Computed values

When In5Al2P7 in R3m is calculated with r2SCAN, the theoretical band gap is 1.6 eV.

We ran LDA on Ba<sub>2</sub>CN<sub>2</sub>BrI in Cm (remark: doubtful: the result may owe much to the strain of another method's geometry) and found that its theoretical band gap is 3.5 eV.

When SnSeS (alloy, P-3m1) is measured, the band gap is 1.59 eV (nanostructure, diffuse reflectance). We ran TASK on SnSeS in P3m1 and found that its theoretical band gap is 1.3 eV.

We ran rev-vdW-DF2 on ZrHf<sub>2</sub>Se<sub>6</sub> in P-31m and found that its theoretical band gap is 0.3 eV.

We ran HSE06 on CeYN<sub>2</sub> in R-3m and found that its theoretical band gap is 0.0 eV.

When ZrO2 (P21/c) is measured, the band gap is 5.5 eV. We ran GW (G₀W₀@r²SCAN) on polar orthorhombic zirconia (start: r²SCAN) and found that its theoretical band gap is 5.8 eV.

When Co2FeS4 in P4122 is calculated with HSE06, the theoretical band gap is 0.8 eV.

We ran HSE06 on Al<sub>2</sub>H<sub>6</sub>B<sub>3</sub>C<sub>3</sub>P<sub>5</sub>O<sub>20</sub> in P2<sub>1</sub> and found that its theoretical band gap is 6.8 eV.